crystal; symmetry; case; functional; remark; result; lab value
InUCl4; C2/c; -; r²SCAN+U; -; site moments (U) 2.70 μB; -
SrGa2O4; P21; Eu on Sr's site, site 2a at 0.2 0 0.04, in the growth that favours it most; r²SCAN with HSE06 band edges; -; "formation energy with Fermi level at valence band top (charge +2) -2.18 eV; formation energy with Fermi level at valence band top (charge +1) -2.63 eV; formation energy with Fermi level at valence band top (charge 0) 0.34 eV; formation energy with Fermi level at valence band top (charge -1) 5.48 eV"; -
cubic MnPo; No. 216; temperature: 300; Boltzmann equation in r²SCAN+rVV10; -; "mean width of the phonons, as a share of their frequency, at 300 K by the Boltzmann equation in r2SCAN 2.12 %; share of the lattice thermal conductivity that is tunnelling between modes at 300 K by the Boltzmann equation in r2SCAN 1.28 %"; -
ZnTa2O6; P321; -; DFT-r2SCAN; -; "vibrational free energy (50 K) 68 meV/atom; vibrational free energy (100 K) 66 meV/atom; vibrational free energy (200 K) 57 meV/atom; vibrational free energy (298 K) 41 meV/atom; vibrational free energy (600 K) -44 meV/atom; vibrational free energy (1000 K) -212 meV/atom"; -
BaZrF6; R-3m; -; DFT-r2SCAN; -; "electron density of states mass 14 m_e; effective density of conduction states at 300 K 1.3e+21 per cm³; distance to the next conduction band 0.00 eV; hole mass 3.3 m_e; hole density of states mass 4.1 m_e; effective density of valence states at 300 K 2.1e+20 per cm³"; -
MgSc4PtCu2; R-3m; neutral Cu vacancy, 32-atom cell; HSEsol; -; density of states within about 0.4 eV of the Fermi level 0.591 states/eV per atom; -
orthorhombic Al4CO4; No. 36; Vac_O center, Wyckoff position 4a (0, 0.2, 0.84); r²SCAN with HSE06 band edges; -; "transition level above valence band (+2/+1) 1.94 eV; transition level below conduction band (+2/+1) 3.25 eV; transition level above valence band (+1/0) 2.27 eV; transition level below conduction band (+1/0) 2.92 eV; transition level above valence band (0/-1) 5.10 eV; transition level below conduction band (0/-1) 0.09 eV"; -
WCrP2; Imm2; -; DFT-r2SCAN; -; largest spin moment within a sphere 2.10 μB; -
Ba2ZrSnO6; Fm-3m; -; DFT-r2SCAN; -; calculated band gap 4.77 eV; BaZr0.5Sn0.5O3 (alloy, Pm-3m): band gap = 4.2 eV (UV-vis diffuse reflectance at room temperature)
monoclinic Ba2AuSn2; No. 12; -; DFT-r2SCAN; -; resistivity times mean free path along worst axis 75.8 ×10⁻¹⁶ Ω m²; -
orthorhombic BaPdAl2O5; No. 63; -; DFT-r2SCAN; -; energy of formation -2.63 eV/atom; -
hexagonal Pt3CrO8; No. 186; -; DFT-r2SCAN; -; "mean on site force constant (Pt) 684 N/m; mean on site force constant (Cr) 295 N/m; mean on site force constant (O) 254 N/m"; -
rhombohedral K2Cd3F8; No. 166; -; DFT-r2SCAN; -; "shear modulus 13 GPa; Young's modulus 35 GPa"; -
tetragonal SrLaSe2; No. 123; -; DFT-r2SCAN; -; "density 5.45 g/cm³; energy above competing phases 39 meV/atom; cohesive energy 4.97 eV/atom; states at Fermi level 0.37 per eV per atom"; -
orthorhombic BaCaMgAsP; No. 36; evaluated at temperature T = 600 K; r²SCAN+rVV10; -; "lattice thermal conductivity (a) 1.8 W/(m K); lattice thermal conductivity (b) 1.1 W/(m K); lattice thermal conductivity (c) 1.3 W/(m K)"; -
orthorhombic Mo2N; No. 60; -; DFT-r2SCAN; -; "plasma frequency 3.44 eV; rms Fermi velocity 3.00 ×10⁵ m/s; resistivity times mean free path 14.0 ×10⁻¹⁶ Ω m²; lowest plasma frequency 2.99 eV; highest plasma frequency 3.66 eV; resistivity times mean free path along best axis 12.2 ×10⁻¹⁶ Ω m²"; -
orthorhombic Ba3Br5Cl; No. 38; -; DFT-PBEsol; -; "shear modulus (Hill average) 10.69 GPa; Young's modulus (Hill average) 28.91 GPa; highest zone-centre vibration of the computed cell 145.1 cm⁻¹; energy of mixing from BaBr2 and BaCl2 in the P-62m structure 20.31 meV/atom; Poisson's ratio (Hill average) 0.352; longitudinal speed of sound in a polycrystal 3.095 km/s"; -
K2ZrO3; Pnma; at 300 K; DFT-r2SCAN; -; "median speed (heat carriers along the best direction) 3.4 km/s; median lifetime (heat carriers along the best direction) 0.68 ps"; -
trigonal W2MoSe4S2; No. 156; -; DFT-HSE06; -; calculated band gap 1.10 eV; -
trigonal RbScCdBr6; No. 149; -; DFT-PBEsol; without LO-TO splitting; top optical phonon 252 cm-1; -
rhombohedral ordered Mg0.5Cd0.5Te; No. 160; -; Boltzmann equation in r²SCAN; -; "share of the lattice thermal conductivity that is tunnelling between modes at 300 K by the Boltzmann equation in r2SCAN 1.00 %; ratio of the best direction's lattice thermal conductivity to the worst's at 300 K by the Boltzmann equation in r2SCAN 1.20; lattice thermal conductivity in its worst direction at 300 K by the Boltzmann equation in r2SCAN 5.67 W/(m K); mean width of the phonons, as a share of their frequency, at 300 K by the Boltzmann equation in r2SCAN 1.20 %; mean lattice thermal conductivity in r2SCAN at 300 K 6.4 W/(m K)"; -
rhombohedral K4Au3I; No. 166; -; DFT-r2SCAN; -; "electron mass (in the ab plane) 0.38 m_e; electron mass (along c) 0.56 m_e"; -
crystalline W3AlN4 on amorphous HfO2 with 7 O/nm² between them; -; -; DFT-r2SCAN; a learned potential made the glass; work function of the parted electrode 5.926 eV; -
InGaN2 (100) [wurtzite (11-20)]/perovskite CaSnO3 (010) stack; -; -; r²SCAN+rVV10; -; "work of separation 3.10 J/m²; shortest distance across 2.10 Å; interface dipole -0.33 eV"; -